First-principles data

Within HSE06+D3, La2Te2S (R-3m, No. 166) (+3% (0001) biaxial strain) is found to have a lattice constant a of 4.604 angstrom, a c lattice constant of 30.21 angstrom, a ρ of 5.076 g/cc, an avg. NN distance r_NN of 3.110 angstrom, a minimum distance from La to its nearest neighbors of 3.097 angstrom and a maximum distance from La to its first-shell neighbors of 3.159 angstrom.
Within r2SCAN, LaPdZnGe2 (I-4m2, No. 119) is found to have a lattice constant a of 4.267 angstrom and a c lattice constant of 10.62 angstrom.
Mg2Pd3Sb (P-3m1, No. 164) (-2.4% (0001) biaxial strain) was studied in r2SCAN, where its lattice constant a equals 4.437 angstrom, its c lattice constant equals 5.667 angstrom, its ρ equals 8.414 g/cc, its avg. NN distance r_NN equals 2.726 angstrom, its minimum distance from Mg to its nearest neighbors equals 2.719 angstrom and its maximum distance from Mg to its first-shell neighbors equals 3.204 angstrom.
Nb3ZnIn2 (P4/mmm) (at 3 GPa) was studied in r2SCAN, where its lattice constant a equals 2.909 angstrom, its c lattice constant equals 12.66 angstrom, its ρ equals 8.890 g/cc, its avg. NN distance r_NN equals 2.839 angstrom, its minimum distance from Zn to its nearest neighbors equals 2.769 angstrom and its maximum distance from Zn to its first-shell neighbors equals 2.909 angstrom.
In5GaAs3PSb2 (P1, No. 1) was studied in r2SCAN, where its lattice constant a equals 6.151 angstrom, its cell parameter along the b axis equals 6.152 angstrom, its c lattice constant equals 9.708 angstrom, its ρ equals 5.446 g/cc, its avg. NN distance r_NN equals 2.585 angstrom and its minimum distance from Ga to its nearest neighbors equals 2.426 angstrom.
Vanadium at the Ge position in Ag2ZnGeTe4 (I-4, No. 82) (substitution level 1/4) was studied in r2SCAN, where its lattice constant a equals 6.338 angstrom, its c lattice constant equals 12.13 angstrom, its average distance from the dopant site to its 4 nearest neighbors equals 2.593 angstrom and its atomic volume change ΔΩ/Ω_0 equals -0.308 %.
Within r²SCAN+D3(BJ), C2H8FN4O4P (Cc, No. 9) (at p = 1.5 GPa) is found to have a lattice constant a of 6.585 angstrom, a cell parameter along the b axis of 6.697 angstrom, a c lattice constant of 15.59 angstrom, a ρ of 1.984 g/cc, an avg. NN distance r_NN of 1.150 angstrom and a minimum distance from H to its nearest neighbors of 1.008 angstrom. When C2H8FN4O4P (Cc) is measured, a = 6.657, b = 6.995, c = 16.288 Å (single crystal, 119.8 K, single-crystal X-ray diffraction, on the paper's own axes).
Cu2Ga2SeTe3 (P1) was studied in r2SCAN, where its lattice constant a equals 5.925 angstrom, its cell parameter along the b axis equals 5.935 angstrom, its c lattice constant equals 7.214 angstrom, its ρ equals 5.838 g/cc and its avg. NN distance r_NN equals 2.490 angstrom.